DFT results

Calculations on LiPbYF₆ in P-31c, #163 with r2SCAN yield an electron mass (in the ab plane) of 1.1 m_e and an electron mass (along c) of 1.1 m_e.
With r2SCAN+rVV10, we obtain for Rb₃MgNp₃S₈ in C2/m, #12 a nearest neighbours (Mg–S) of 2.70 Å, a nearest neighbours (Np–S) of 2.70 Å and a nearest neighbours (Rb–S) of 3.30 Å.
Calculations on a SrF₂ (110)/SiB₃ (110) junction with r2SCAN+rVV10 yield a work of separation of 0.968 J/m², a shortest distance across of 1.43 Å and an interface dipole of -2.36 eV.
Calculations on Sc3TiCo4 in P4/mmm with r2SCAN yield an interband ε2 (3 eV) of 19 and an interband ε2 (5 eV) of 9.6.
Calculations on holes in Rb₂CO₃ in P2₁/c, #14 with HSE06 with spin–orbit coupling (remark: The holes are so heavy that they may hop rather than move in bands, which the calculation assumes) yield a highest power factor over relaxation time (300 K) of 6.0 ×10¹⁰ W/(m K² s), a highest power factor over relaxation time (600 K) of 5.2 ×10¹⁰ W/(m K² s) and a highest power factor over relaxation time (900 K) of 4.0 ×10¹⁰ W/(m K² s).
Calculations on ScTiZn₂ in P4/mmm, #123 with r2SCAN yield a permittivity at 633 nm (ε1) of 3.5 and a permittivity at 633 nm (ε2) of 19.
With r2SCAN, we obtain for Y4MnS7 in Cm (remark: has imaginary modes) a most imaginary phonon frequency of -11 cm-1, a highest phonon frequency of 344 cm-1 and a highest longitudinal phonon frequency at gamma of 341 cm-1.
With r2SCAN+U, we obtain for SnGeVO₆ in P4₂nm, #102 a distance to the next valence band of its spin of 0.26 eV.
Calculations on MnFe₁₄Al in Cmmm, #65 (+1.5% [001] uniaxial strain) with MACE-MPA-0 (machine-learned potential) yield a volume of 11.9 Å³/atom.
In the lab, Ga2O3 (R-3c) shows an electronic permittivity of 3.69 (α, corundum). In the lab, Ga2O3 (R-3c) shows a refractive index of 2.01 (film, 269 nm, at 633 nm, spectroscopic ellipsometry). With r2SCAN shifted to the HSE06 gap, we obtain for alpha-Ga₂O₃ a refractive index at long wavelengths of 1.92, an electronic permittivity of 3.68, a refractive index at 589 nm of 1.94, a birefringence at long wavelengths of 0.027, a birefringence at 589 nm of 0.028 and a Abbe number of 49.
Calculations on SrSc₂O₄ in Fd-3m, #227 with r2SCAN yield a highest phonon frequency of 646 cm-1, a highest longitudinal phonon frequency at gamma of 646 cm-1, a mean phonon frequency of 329 cm-1, a Debye temperature of the mean phonon frequency of 631 K, a widest phonon gap of 22 cm-1 and a zero point energy of 61.2 meV/atom.
Calculations on VFe₂Pd₉ in P4/mmm, #123 with r2SCAN yield a nearest neighbours (Fe–Pd) of 2.72 Å, a nearest neighbours (Pd–Pd) of 2.73 Å and a nearest neighbours (V–Pd) of 2.73 Å.
With PBEsol, we obtain for NaSeO₄ in P-1, #2 a density of 3.190 g/cm³, a mean distance to the nearest neighbour of 1.725 Å, a lattice constant a of 5.048 Å, a lattice constant b of 5.824 Å, a lattice constant c of 6.294 Å and a mean distance from the Na site to its 6 nearest neighbours of 2.440 Å.
Calculations on NiZrO₃ in R-3, #148 with r2SCAN yield a formation energy of -2.58 eV/atom.
With r2SCAN, we obtain for Ga₂Al₃P₃Sb₂ in R3m, #160 (in the unit cell of Ga₂Al₃P₃As₂) a lowest optical phonon at the zone centre (negative if imaginary) of 30.79 cm⁻¹.
With r2SCAN, we obtain for Rh₂ZrSn in Pmmn, #59 a states at Fermi level with spin-orbit coupling of 0.50 per eV per atom.
Calculations on the (10-11) face of BaPt₂O₆ in P-31m, #162 (terminated by 2 O over Pt) with r2SCAN yield a surface energy of 0.91 J/m2.
With PBE0, we obtain for minium (Pb₃O₄) (structure from r2SCAN relaxation) a theoretical least direct gap of 2.84 eV.
Calculations on Ba₅Mg₄Au₄ in I4/m, #87 with r2SCAN yield a mean Bader basin volume (Ba) of 32.7 Å³, a mean Bader basin volume (Mg) of 12.3 Å³ and a mean Bader basin volume (Au) of 46.8 Å³.
Calculations on KLiTmF₅ in P2₁/c, #14 (temperature: 300 K) with r2SCAN yield a lattice thermal conductivity (a) of 2.4 W/(m K), a lattice thermal conductivity (b) of 1.6 W/(m K) and a lattice thermal conductivity (c) of 2.5 W/(m K).
With r2SCAN, we obtain for Hg₅O₄Br₂ in Ibam, #72 a field gradient Vzz (O) of -10.3 ×10²¹ V/m², a field gradient's asymmetry (O) of 0.41, a quadrupole coupling size (O) of 6.37 MHz, a highest NQR line (O) of 1.85 MHz, a field gradient Vzz (Br) of 5.63 ×10²¹ V/m² and a field gradient's asymmetry (Br) of 0.66.
With r2SCAN+U, we obtain for CaNi2O3(O2) in Pmmn a formation energy of -1.35 eV/atom.
With r2SCAN, we obtain for interstitial H in Ba6Y6RhPd24Zn8 in Pm-3m a binding energy of one added H atom of 1.18 eV, a volume that one added H atom takes up of -5.3 Å³ and a change of the cell's net moment with one H atom added of 0.00 μB.
With r2SCAN, we obtain for La4Au in I4/mmm a states at the Fermi level of 0.98 per eV per atom.
Calculations on SnSi₃CGe₃ in P3m1, #156 with HSE06 yield a theoretical band gap of 0.00 eV.
With r2SCAN with spin–orbit coupling, we obtain for Mn₂GaC MAX phase a magnetic anisotropy constant of -0.45 MJ/m³ and a magnetic anisotropy energy of -0.064 meV per magnetic atom.
With r2SCAN, we obtain for the (1 1 1) face of Y₂ZnO₄ in C2/m, #12 a surface energy of 0.79 J/m2.
With r2SCAN+rVV10, we obtain for K₂SnAs₂S₆ in P-3, #147 (temperature: 300 K) a lattice thermal conductivity (a) of 2.0 W/(m K), a lattice thermal conductivity (b) of 2.0 W/(m K) and a lattice thermal conductivity (c) of 0.81 W/(m K).
Calculations on Cs₄PoS in P4/mmm, #123 with r2SCAN+rVV10 yield a nearest neighbours (Cs–S) of 3.58 Å and a nearest neighbours (Cs–Po) of 3.83 Å.
Calculations on Ce₂OCl₃ in C2/m, #12 with r2SCAN+U yield a mean Bader charge (Ce) of 1.82 e, a mean Bader charge (O) of -1.38 e and a mean Bader charge (Cl) of -0.76 e.
With HSE06, we obtain for Cd₂RhF₈ in C2/m, #12 a sizes of the largest moments within atomic spheres (Rh) of 0.60 μB.
With r2SCAN+rVV10, we obtain for ordered In₀.₇₅Ga₀.₂₅Bi in P-43m, #215 a bulk modulus of 23 GPa.